Computed values

Within DFT-r2SCAN, ScFeOs [Imma] is found to have a mean atomic volume of 15.7 Å^3/atom. Within DFT-PBEsol, BeHg4Te5 [I-4, tetragonal] ((001) in-plane biaxial strain of +2.4%) is found to have a mean atomic volume of 32.0 Å^3/atom. Within DFT-r2SCAN, Al3OF7 [Pmn21, orthorhombic] is found to have a mean atomic volume of 9.5 Å^3/atom. La2Ni3PtGa4 [P-4m2, tetragonal] was studied in DFT-r2SCAN, where its mean atomic volume equals 17.9 Å^3/atom. PbCu2O3 [Cmmm, orthorhombic] was studied in MACE-MPA-0 (machine-learned potential), where its mean atomic volume equals 14.3 Å^3/atom. Within DFT-r2SCAN, Rh3InPbS2 [R-3m, rhombohedral] is found to have a mean atomic volume of 18.4 Å^3/atom. AsAl4B3N8 [P3m1, trigonal] was studied in rev-vdW-DF2, where its mean atomic volume equals 13.2 Å^3/atom. Ca2AuAs [Fm-3m, cubic] was studied in PET-OMAD-S (machine-learned potential), where its mean atomic volume equals 22.8 Å^3/atom. In3Ga2P4As [I-4m2, tetragonal] (external pressure of 3 GPa) was studied in PET-OMAD-S+D3(BJ) (machine-learned potential), where its mean atomic volume equals 22.2 Å^3/atom. Within DFT-r2SCAN, YNi2Sn [Pmma, orthorhombic] is found to have a mean atomic volume of 17.9 Å^3/atom. Na3RhO4 [I4/mmm] was studied in DFT-r2SCAN, where its mean atomic volume equals 13.0 Å^3/atom. Within DFT-r2SCAN, Sr17Ca12 [I-43m, cubic] is found to have a mean atomic volume of 51.9 Å^3/atom. MnFeRuAs [F-43m, cubic] was studied in DFT-r2SCAN, where its mean atomic volume equals 12.9 Å^3/atom. TiNb2S4 [C2/m, monoclinic] was studied in DFT-r2SCAN, where its mean atomic volume equals 17.6 Å^3/atom. ordered Ba1.5Sr3.5Ga2 [C2/m, monoclinic] was studied in DFT-r2SCAN, where its mean atomic volume equals 41.2 Å^3/atom. Ta5Nb2 [I4/mmm, tetragonal] was studied in DFT-PBEsol, where its mean atomic volume equals 17.6 Å^3/atom. La2Pt3ZnSn4 [P-4m2, tetragonal] was studied in SevenNet-l3i5 (machine-learned potential), where its mean atomic volume equals 23.3 Å^3/atom. Within HISS, CrB-type ScSi is found to have a mean atomic volume of 17.8 Å^3/atom. Within DFT-r2SCAN, Cu6InGe [P-6m2, hexagonal] is found to have a mean atomic volume of 13.2 Å^3/atom. Within DFT-r2SCAN, W7Mn [R-3m, rhombohedral] is found to have a mean atomic volume of 15.6 Å^3/atom. Sr3Ca3GeO8 [C2/m, monoclinic] was studied in DFT-r2SCAN, where its mean atomic volume equals 15.4 Å^3/atom. RbBrF2 [P63/mmc, hexagonal] was studied in BEEF-vdW, where its mean atomic volume equals 29.4 Å^3/atom. Measurements on P (Cmce) find a volume of 19.03 Å³/atom (293 K, diffraction). Within r2SCAN+rVV10, P [C2/m, monoclinic] is found to have a mean atomic volume of 25.9 Å^3/atom. Zr2BC [Amm2, orthorhombic] was studied in DFT-r2SCAN, where its mean atomic volume equals 12.7 Å^3/atom.